Calculated properties

We ran HSE06 on tetragonal silica in #141 (-0.5% uniaxial strain along [100]) and found that its calculated lowest direct band-gap energy E_dir is 7.488 eV. In experiments on unstrained SiO2 (P42/mnm), the optical gap is 8.75 eV (single crystal, 290 K, optical absorption threshold).

We ran HSE06 on orthorhombic-I hafnia in #61 and found that its calculated lowest direct band-gap energy E_dir is 6.188 eV. Experimentally, HfO2 (monoclinic, P21/c) has a smallest direct gap of 5.61 eV (powder, 300 K, diffuse reflectance).

When a (110)-oriented surface of half-Heusler AsIrTi (4.2 Å film) is calculated with HSE06, the calculated lowest direct band-gap energy E_dir is 0.695 eV.

When orthorhombic GeO₄Si in #65 (-2% biaxial strain in the (001) plane) is calculated with HSEsol, the calculated lowest direct band-gap energy E_dir is 5.514 eV.

When cubic sodium tantalate is calculated with HSE06@PBE, the calculated lowest direct band-gap energy E_dir is 4.858 eV. In the lab, NaTaO3 (perovskite, Pnma) shows a band gap of 4.0 eV (powder, solid-state synthesis at 850 °C).

When tetragonal La₂Mn₂O₃Te₂ in #139 is calculated with Hartree-Fock, the calculated lowest direct band-gap energy E_dir is 8.712 eV.

We ran HSE06 on NaMgAsO4 in I-4 (at 20 GPa) and found that its calculated lowest direct band-gap energy E_dir is 6.204 eV.

When triclinic C₁₄H₁₄N₄O₆ in #2 is calculated with GW (G0W0 from PBE), the calculated lowest direct band-gap energy E_dir is 4.480 eV.

When tetragonal Ga₂S₂Te in #109 (+1.5% biaxial strain in the (110) plane) is calculated with LDA, the calculated lowest direct band-gap energy E_dir is 1.875 eV.

We ran HSE06 on KAlSbH in R3m (+2% biaxial strain in the (0001) plane, other dimensions held) and found that its calculated lowest direct band-gap energy E_dir is 2.387 eV.

We ran PBEsol on rhombohedral I₆In₂LaRb in #146 (remark: doubtful: two programs disagree under PBEsol) and found that its calculated lowest direct band-gap energy E_dir is 2.034 eV.

We ran TASK on zinc oxide and found that its calculated lowest direct band-gap energy E_dir is 2.114 eV. When ZnO (P63mc) is measured, the band gap is 3.2 eV (bulk).

We ran HSE06 on cubic cesium silver bismuth bromide in #225 (+1.5% biaxial strain in the (001) plane, other dimensions held) and found that its calculated lowest direct band-gap energy E_dir is 3.255 eV, its energy relative to the unstrained structure is 2.146 meV/atom and its average in-plane stress (tensile positive) is 0.619 GPa. When Cs2AgBiBr6 (Fm-3m) is measured, the smallest direct gap is 2.5 eV (film, optical absorption).

When KRbMg2As2 in P4mm is calculated with r2SCAN, the calculated lowest direct band-gap energy E_dir is 1.716 eV.

We ran M06-SX on MgGeN2 in I-42d (-3.6% biaxial strain in the (110) plane, other dimensions held) and found that its calculated lowest direct band-gap energy E_dir is 4.813 eV. In the lab, MgGeN2 (Pna21) shows a band gap of 4.28 eV (film, optical transmittance).

When orthorhombic Ca₂O₅RbTa in #71 is calculated with HSE06, the calculated lowest direct band-gap energy E_dir is 4.925 eV, the GH is 62.85 GPa, the Young's modulus E in the Hill approximation is 160.0 GPa, the νH is 0.273, the speed of sound (longitudinal, polycrystalline) is 6.119 km s⁻¹ and the polycrystalline shear wave velocity is 3.420 km s⁻¹.